Computed values

r²SCAN predicts that CaAuSn (F-43m) has a reflectance difference between polarizations at 633 nm of 0 points, an avg. imaginary dielectric constant from band-to-band transitions (800–2500 nm) of 10.1, a mean absorption cross section per unit volume of a small sphere in water at wavelengths from 700 to 1350 nm of 12.7 μm² per μm³ and a mean absorption cross section per unit volume of a small sphere in water at wavelengths from 400 to 700 nm of 15.1 μm² per μm³.
r2SCAN+rVV10, harmonic predicts that Mo₃CoP₄ (P6₃/mmc) has a r2SCAN-calculated lowest optical vibrational frequency at Γ (minus sign for imaginary modes) of 68 1/cm, an ω_max(Γ) (r2SCAN, no LO-TO splitting) of 433 1/cm, a lowest cell-doubling phonon frequency (r2SCAN, negative if imaginary) of 35 1/cm, a frequency of the leading phonon instability in r²SCAN (negative, 0 if no mode is unstable) of 0 1/cm, a highest frequency in the r²SCAN phonon dispersion of 446 1/cm and a mean vibrational frequency from the r²SCAN functional of 282 1/cm.
r²SCAN gives Mg2CrPd9 (P4/mmm) an incompressibility of 151 GPa.
PBEsol gives BeCd₅Te₆ (P3m1) (-2.4% equibiaxial strain in (11-20)) a calculated bandgap energy of 0.93 eV.
SOGGA11 predicts that CdTl₂SiSe₄ (I-42m) (lattice parameters set to MgTl₂SiSe₄ values) (remark: doubtful: it relaxed to a cell whose proportions differ from the given one's by over 8%) has a calculated direct gap E_g,dir of 0.577 eV.
HSE06 predicts that RbErP2Se7 (C2) (remark: 4f levels left out) has a calculated min. direct gap of 2.28 eV.
r2SCAN+rVV10 gives Pm-3m YPd3(100) on I41/amd HfSiO4(110) a shortest interatomic distance across the interface of 2.19 Å and a dipole-induced potential shift at the interface of -0.526 eV.
HISS+SOC gives ordered TaSi₀.₅Ge₁.₅ (Cm) (lattice parameters set to Mo₂SiGe₃ values) a density of states N(E) averaged over approximately E_F ± 0.2 eV of 0.196 states/eV per atom.
r2SCAN+U predicts that MnZrO₃ (R3c) (for T = 300 K) has a force from third-order IFCs as % of that from second-order IFCs at classical thermal displacements of 15, a four-phonon percentage of the total scattering rate of heat-carrying phonons of 8 and a percentage of lattice thermal conductivity from wave-like tunnelling of 6.
r2SCAN+rVV10 with HSE06 band edges gives a vanadium monovacancy (v_V) in sulvanite-type copper vanadium telluride (remark: further charges may be stable) a zero-phonon transition energy for electron capture by the q = 0 defect of 0.57 eV, a Franck–Condon relaxation energy on electron trapping by the 0 charge state of 0.04 eV, an E_em (radiative e⁻ capture, initial charge 0) of 0.53 eV and an emission linewidth at 300 K for electron capture by the 0 charge state of 0.10 eV.
r2SCAN+rVV10 with HSE06 band edges predicts that a substitutional Sn impurity at the Sb site (Sn_Sb) in La₃SbS₆ (Cmc2₁) (at the chemical potential limit most favorable to the defect) has a formation energy at the VBM for charge state +1 of -0.29 eV and a formation energy at the VBM for charge state 0 of 0.33 eV.
r²SCAN gives a (011)-oriented surface of LiBeTaO₄ (Pnma) a surface ionization potential (IP) of 6.87 eV.
r²SCAN predicts that amorphous Ta1O2.14N0.24 on InAlAs2 (remark: a learned potential made the glass; this method failed its lab check) has a density of the dielectric of 7.272 g/cc and an optical dielectric constant of the insulator of 4.329.
PBEsol predicts that PtCo₄Pd (P3m1) has a volume per atom of 12.1 Å³/atom.
r2SCAN+rVV10 predicts that monoclinic silicon arsenide (C2/m) (for T = 300 K) has a κ-weighted median phonon group velocity for transport along the least conductive direction of 0.84 km s⁻¹ and a median relaxation time of heat-carrying phonons along the lowest-κ direction of 77 ps.
r²SCAN predicts that Ba₂ScPd₄Sn₃ (P-4m2) has a partial DOS of Ba 5d states at E_F per eV and Ba atom of 0.53, a partial DOS of Sc 3d states at E_F per eV and Sc atom of 0.72, a partial DOS of Pd 4d states at E_F per eV and Pd atom of 0.22, a partial DOS of Sn 5s states at E_F per eV and Sn atom of 0.038 and a partial DOS of Sn 5p states at E_F per eV and Sn atom of 0.64.
a search for surface states (r2SCAN+U+rVV10) predicts that delafossite cuprous ferrite (R-3m) (face: (0 1 2)) has a calculated total extent of surface states into the band gap of 0.10 eV, a calculated extension of filled surface states into the gap from the valence band edge of 0.10 eV and a calculated intrusion of empty surface bands into the bulk gap of 0.00 eV.
AM05 gives Ru₃CuAl₂ (P3m1) a volume per atom of 13.5 Å³/atom.
r²SCAN gives Cs₂Ti(BO₃)₂ (R-3m) a r2SCAN band gap before spin-orbit correction of 2.38 eV.
rev-vdW-DF2 gives GeBi₆Te₁₀ (R-3m) (-1.2% equibiaxial strain in (0001)) a calculated direct gap E_g,dir of 0.453 eV.
PBEsol+DMFT predicts that V₆NiP (P3) has a largest lasting magnetic moment of any d shell in the paramagnetic regime of 0.298 Bohr magnetons, a maximum instantaneous local moment of a d shell of 1.880 Bohr magnetons and a quasi-particle mass in units of the bare band mass of 1.299.
r²SCAN gives BiSc4N3 (P63/mmc) a partial DOS of Bi 6s states at E_F per eV and Bi atom of 0.017, a partial DOS of Bi 6p states at E_F per eV and Bi atom of 0.31, a partial DOS of Sc 3d states at E_F per eV and Sc atom of 0.50 and a partial DOS of N 2p states at E_F per eV and N atom of 0.039.
r2SCAN with HSE06 band edges predicts that a Si monovacancy (V_Si) in chalcopyrite cadmium silicon arsenide (I-42d) (at the chemical potential limit most favorable to the defect) (remark: further charges may be stable) has a formation energy at the VBM for charge state +3 of 2.03 eV, a formation energy at the VBM for charge state +2 of 1.26 eV, a formation energy at the VBM for charge state +1 of 1.59 eV, a formation energy at the VBM for charge state 0 of 1.83 eV, a formation energy at the VBM for charge state -1 of 2.98 eV and a formation energy at the VBM for charge state -2 of 4.09 eV.
As measured, CuBr (F-43m) has a bulk modulus of 36.6 GPa (powder, high-pressure neutron diffraction). revPBE predicts that gamma-CuBr (F-43m) has an incompressibility of 36 GPa.